Computed values

When RbSO2F in #11 is calculated with r2SCAN meta-GGA, the density is 2.92 g/cm³, the energy above competing phases is 53 meV/atom and the cohesive energy is 3.97 eV/atom.

When La4O4S3 in Amm2 is calculated with vdW-DF-cx, the density is 5.55 g/cm³ and the energy above competing phases is 1 meV/atom.

When orthorhombic TaNaO3 in #62 is calculated with r2SCAN meta-GGA, the volume is 12 Å³ per atom. Experimentally, it has a volume of 12.54 Å³/atom (diffraction).

When cobalt nickel nitride (Co3Ni3N2) in #150 (superlattice period 1 + 1) is calculated with GGA-PBEsol, the volume is 9 Å³ per atom.

When rock-salt HfC in Fm-3m (at 12 GPa) is calculated with GGA-PBEsol, the bulk modulus is 303 GPa. As measured, HfC (Fm-3m) at ambient pressure has a bulk modulus of 241 GPa (298 K).

We ran RPBE on SrI2 in Fm-3m and found that its volume is 47 Å³ per atom. Measurements on SrI2 (Pbca) find a volume of 41.18 Å³/atom (diffraction).

We ran r2SCAN meta-GGA on UPdGa5 intermetallic in #123 and found that its density is 8.95 g/cm³, its energy above competing phases is -20 meV/atom, its cohesive energy is 3.85 eV/atom and its states at Fermi level is 0.43 per eV per atom.

When orthorhombic TaCeO4 is calculated with r2SCAN meta-GGA, the largest atomic moment is 0.94 μB, the magnetisation is 0.14 T and the lead of parallel spins over the best other order is 1 meV per magnetic atom.

When bismuth gallium telluride (Bi2Ga3Te6) in #164 (temperature: 300) is calculated with Boltzmann equation in r2SCAN+rVV10, the mean lattice thermal conductivity at 300 K by the Boltzmann equation in r2SCAN is 3.39 W/(m K), the mean width of the phonons, as a share of their frequency, in r2SCAN with dispersion forces at 300 K is 1.6 % and the share of the lattice thermal conductivity that is tunnelling between modes at 300 K by the Boltzmann equation in r2SCAN is 3 %.

We ran GGA-PBEsol on ordered CdSe0.2Te0.8 in #139 and found that its density of states within about 0.2 eV of the Fermi level is 0.431 states/eV per atom.

When a neutral Ga vacancy (VGa) in zinc-blende GaN in #216 (gallium-rich, 32 atoms/cell) is calculated with SevenNet-0 (machine-learned potential), the formation energy is 7.3 eV.

When nickel manganese chloride (NiMnCl4) in #43 is calculated with r2SCAN+U, the largest altermagnetic splitting is 0.35 eV, the mean altermagnetic splitting is 0.062 eV and the lead of the best altermagnetic order over the best other is 17.1 meV per magnetic atom.

When hexagonal Li3P ((11-20)-plane biaxial strain: +0.5%) is calculated with PBEsol on HSE06 bands with spin–orbit coupling, the electron mobility at 300 K (mean over directions) is 235.8 cm²/(V s), the electron mobility at 300 K (in the strained plane, on average) is 244.6 cm²/(V s), the electron mobility at 300 K (normal to the strained plane) is 218.2 cm²/(V s), the hole mobility at 300 K (mean over directions) is 44.84 cm²/(V s), the hole mobility at 300 K (in the strained plane, on average) is 33.51 cm²/(V s) and the hole mobility at 300 K (normal to the strained plane) is 67.52 cm²/(V s).

We ran r2SCAN+rVV10 on cobalt scandium chloride (CoSc7Cl12) in #148 and found that its density is 2.92 g/cm³, its energy above competing phases is -44 meV/atom and its cohesive energy is 4.65 eV/atom.

We ran r2SCAN+D4 on Cl2·H2O in #4 and found that its volume is 17 Å³ per atom.

When scandium gold beryllium silicide (Sc3AuBe3Si2) in #174 is calculated with r2SCAN meta-GGA, the density is 4.95 g/cm³, the energy above competing phases is 187 meV/atom, the cohesive energy is 4.47 eV/atom and the states at Fermi level is 0.48 per eV per atom.

When magnesium beryllium aluminum telluride (MgBeAl2Te5) in #8 is calculated with r2SCAN meta-GGA, the calculated least direct gap is 1.42 eV.

We ran r2SCAN meta-GGA on scandium tantalum cobalt boride (ScTa2CoB4) in #71 and found that its density is 9.18 g/cm³, its cohesive energy is 6.65 eV/atom and its states at Fermi level is 0.37 per eV per atom.

When GeC in R-3m (+1% uniaxial strain along [1-100]) is calculated with GGA-PBEsol, the lowest optical phonon at the zone centre (negative if imaginary) is 128.7 cm⁻¹, the mean lattice thermal conductivity at 300 K is 132.3 W/(m K), the lattice thermal conductivity across the c axis at 300 K is 141.4 W/(m K), the lattice thermal conductivity along the c axis at 300 K is 114.0 W/(m K) and the mean lattice thermal conductivity at 300 K with a single isotope of each element is 196.1 W/(m K).

We ran r2SCAN+rVV10 on Lu2AsO4N3 in #2 and found that its static dielectric constant is 10.

When Co in #225 is calculated with GGA-PBEsol, the bulk modulus is 232 GPa. Experiment gives it a bulk modulus of 182 GPa (300 K).

We ran GGA-PBE on sodium lithium copper sulfide (Na2LiCuS2) in #72 and found that its calculated band gap is 1.2 eV.

We ran r2SCAN+rVV10 on Cd3I4BrCl in #59 and found that its density is 5.37 g/cm³ and its cohesive energy is 2.20 eV/atom.

We ran MACE-MPA-0 (machine-learned potential) on cubic LiI ([001] axis strained uniaxially by +1%) and found that its lowest optical phonon at the zone centre (negative if imaginary) is 52.75 cm⁻¹.

When Lu4Ta2O11 in C2/m is calculated with GGA-PBE, the net magnetic moment is 0.0 μB per atom.

When V2Rb2HCl5 in #38 is calculated with r2SCAN+U+rVV10, the formation energy is -1.6 eV per atom.

We ran r2SCAN meta-GGA on lanthanum cobalt silicide (La6CoSi3) in #12 and found that its volume is 28 Å³ per atom.

We ran r2SCAN+rVV10 on barium copper zinc selenide (BaCu2ZnSe3) in #131 and found that its volume is 23 Å³ per atom.

We ran DD-RSH-CAM with spin-orbit coupling on KAuTe in Pmma and found that its calculated excess of the least direct gap over the band gap by DD-RSH-CAM is 0.04 eV.

When CaCu2O3 in Pmmn is calculated with rev-vdW-DF2, the volume is 12 Å³ per atom.

When LaZnSbO in P4/nmm is calculated with derived from G0W0 from r2SCAN, the calculated mismatch between the G0W0 gap and 1.7 eV is 0.91 eV.

When Ta2RuB2 in P4/mnc is calculated with GGA-PBE, the shear modulus is 163 GPa and the Young's modulus is 412 GPa.